First-principles data

Within DFT-r2SCAN, Mg3Sn4 (R-3m) is found to have a tin 5s occupation number per atom of 1.8, an occupied Sn 5s band center relative to the Fermi level of -7.05 eV, a tin 5p occupation number per atom of 3.1 and an occupied Sn 5p band center relative to the Fermi level of -2.82 eV. Within HSE06 + spin-orbit coupling, ScAgS2 (P-3m1) is found to have an intrinsic carrier concentration ni at T = 900 K of 9.5e+14 cm⁻³. NaYMnO4 (Pbcm) was studied in DFT-r2SCAN (remark: the magnetic order is undecided), where its net magnetization equals 0.43 μB/atom. the CaGe/4H-SiC(000-1) metal-semiconductor junction was studied in r2SCAN with HSE06 band edges (remark: this method failed its lab check), where its ΦBn equals 2.49 eV and its ΦBp equals 0.64 eV. lanthanum disilicate (La2Si2O7) (P2_1/c) was studied in DFT-HSE06, where its calculated minimum direct energy gap equals 6.40 eV and its bandgap calculated with spin–orbit coupling (SOC) equals 6.30 eV. two-layer pseudowollastonite (CaSiO3) (C2/c) was studied in a fit to the RPA's screening (on r2SCAN's bands), where its screening parameter μ equals 1.41 Å⁻¹. Within r2SCAN+U shifted to the HSE06 gap, TlFeP3O9 (P1) is found to have a zero-frequency electronic refractive index of 1.62, an ion-clamped dielectric constant of 2.63, a RI at 589 nm of 1.64, a long-wavelength birefringence of 0.005, a birefringence at 589 nm of 0.005 and an Abbe value of 48. Within r2SCAN+U, CrSrF4 (I4/mcm) (T = 300 K) is found to have a κ_lat of 3.9 W m-1 K-1, a lattice thermal conductivity κl in the absence of isotopic disorder of 3.9 W m-1 K-1, a lattice thermal conductivity at a grain size of 100 nm of 2.8 W m-1 K-1, a lattice thermal diffusivity of 1.6 mm²/s, a constant-volume heat capacity of 2.47 MJ/(m³ K) and an anharmonic phonon linewidth as a percentage of phonon frequency (weighted by heat capacity) of 3.2. Within DFT-r2SCAN, Ga2Au8Cu3 (P2/m) is found to have an unscreened free-carrier plasma energy ħω_p of 6.66 eV, a smallest principal value of unscreened ħω_p of 6.21 eV, a −ε′/ε″ (633 nm) of 2.2, an absorptance averaged over the solar spectrum in the opaque limit of 20 %, a visible transmittance T_vis at a film thickness of 10 nm of 40 % and a width of the hyperbolic region of 0.00 eV. C28H16Cu2F8N2O10 (P-1) was studied in r2SCAN+rVV10, where its E above hull equals 275 meV per atom, its crystal binding energy relative to isolated atoms equals 5.20 eV atom⁻¹ and its ρ_calc equals 2.08 g/cc. CuNa2RbO2 (I4mm) was studied in r2SCAN + spin-orbit coupling, where its valence-band spin splitting equals 0.00 meV and its spin-orbit-induced spin splitting in the conduction band equals 0.00 meV. Within DFT-r2SCAN, Sr3Ga2GeSi (Imm2) is found to have a reflectance at a wavelength of 450 nm of 46 %, a reflectance at a wavelength of 550 nm of 43 %, a reflectance at a wavelength of 633 nm of 41 % and a reflectance at a wavelength of 650 nm of 40 %. Within DFT-r2SCAN, BeTlRbF4 (P2_1/m) is found to have an E(VB) − E(VB−1) of 0.00 eV. La3SnO (Pm-3m) (+1.6% biaxial strain in the (001) plane, other dimensions held) was studied in DFT-HSE06, where its lowest zone-center optical phonon frequency (negative if imaginary) equals 84.95 cm-1. copper metasilicate (CuSiO3) (Pmma) was studied in DFT (LDA) (remark: not the ground state), where its net magnetization equals 0.20 μB/atom. In the lab, LuTaO4 (M'-type fergusonite, P2/a, P2/c) shows a static permittivity of 16.2 (ceramic, 300 K, infrared reflectivity fit). lutetium tantalate (LuTaO4) (I4_1md) was studied in DFT-HSE06, where its low-frequency dielectric constant equals 43.9. Within DFT-HSE06, Mn2Ba2O5 (Pbam) is found to have an ion-clamped dielectric constant of 4.99, a refractive index of 2.23, a double refraction of 0.032, a normal-incidence reflectivity from ε∞ of 0.146 and an optical polarizability of 17.3 Å³ per formula unit. Re2Mo3S10 (Cm) was studied in BEEF-vdW, where its density of states within about 0.4 eV of the Fermi energy equals 0.388 states/eV per atom. Cu8Mg3La (R3m) was studied in DFT-r2SCAN, where its Vzz at the La nucleus equals -2.52 ×10²¹ V/m², its asymmetry parameter of the electric field gradient at La equals 0.00, its magnitude of CQ(La) equals 12.6 MHz and its maximum lanthanum nuclear quadrupole resonance (NQR) frequency equals 2.69 MHz. Zn on S's site in Mg2ZnS3 (Cc) (site 4a at 0.38 0.08 0.13) was studied in r2SCAN with HSE06 band edges (remark: further charges may be stable), where its (+4/+2) defect level below the bottom of the conduction band equals 3.50 eV, its (+2/+1) defect level above the top of the valence band equals 2.14 eV, its (+2/+1) defect level below the bottom of the conduction band equals 1.95 eV, its (+1/0) defect level above the top of the valence band equals 2.50 eV and its (+1/0) defect level below the bottom of the conduction band equals 1.59 eV. Zn vacancy in MgZnTe2 (P-4m2) (in the growth that favours it most) was studied in r2SCAN+rVV10 with HSE06 band edges (remark: further charges may be stable), where its ΔHf (EF = E_VBM + Eg/2) equals 1.07 eV. Ga3Nb2Hf3 (P6_3/mcm) was studied in DFT-r2SCAN, where its incompressibility equals 147 GPa. VNb3Ta (C2/m) was studied in DFT-r2SCAN, where its average QTAIM atomic volume of Ta equals 18.8 Å3, its average QTAIM atomic volume of Nb equals 18.0 Å3 and its average QTAIM atomic volume of V equals 14.1 Å3. When NbBe12 (I4/mmm) is measured, the density is 2.91 g/cm³ (tetragonal, X-ray density). Within DFT-r2SCAN, NbBe12 (I4/mmm) is found to have a ρ_calc of 2.97 g/cc, an energy relative to the most stable decomposition products of -6 meV per atom, a crystal binding energy relative to isolated atoms of 4.16 eV atom⁻¹ and a N(EF) of 0.19 per eV per atom. Within DFT-r2SCAN, the W 4f core level of Bi2WO6 (Aea2) (reference: tungsten, in space group 229) is found to have a binding energy relative to the valence band maximum of 33.12 eV, a core-level shift of 1.72 eV, a core-level shift excluding final-state screening of 0.37 eV and a screening correction to the initial-state core-level shift of 1.34 eV. Within DFT-r2SCAN, AgMg8 (I4/mmm) is found to have a Re εr at 633 nm wavelength of -32 and an optical dielectric constant (imaginary part, 633 nm) of 11. Within r2SCAN+rVV10, NaCsSe2 (Pmc2_1) is found to have a mean atomic volume of 30.9 Å^3/atom. LuYO4 (Cm) (T = 300 K) was studied in DFT-r2SCAN, where its wavenumber below which vibrational modes carry 50% of the heat current equals 75 cm-1 and its wavenumber below which vibrational modes carry 90% of the heat current equals 184 cm-1. Within DFT-r2SCAN, silver indium sulfide (AgInS2) (Pna2_1) is found to have a hole polaron coupling constant α of 0.97 and an electron polaron coupling constant α of 0.38. Within r2SCAN+rVV10 shifted to the HSE06 gap, C8H10Cu2I3NO2 (P-1) is found to have a calculated E_onset − Eg of 0.15 eV, an absorption threshold for vertical transitions at α = 10 μm⁻¹ of 4.58 eV, a direct contribution to the absorption coefficient at 589 nm of 7.9 per μm and an ideal solar cell efficiency η (thickness L = 0.5 μm, direct absorption) of 23.4 %. Sc12Fe6Sn (Im-3) was studied in DFT-r2SCAN, where its abs(m_spin) on Sc (SOC) equals 0.19 μB, its abs(m_spin) on Fe (SOC) equals 2.04 μB and its spin contribution to the total magnetic moment with SOC equals 7.77 μB per formula unit. Li on the Sr site in strontium hexafluorozirconate (SrZrF6) (Cmme) (under the most favorable growth conditions for the defect) was studied in r2SCAN with HSE06 band edges, where its E_f(q = +1, EF = E_VBM) equals 1.77 eV, its E_f(q = 0, EF = E_VBM) equals 2.56 eV and its E_f(q = -1, EF = E_VBM) equals 3.54 eV.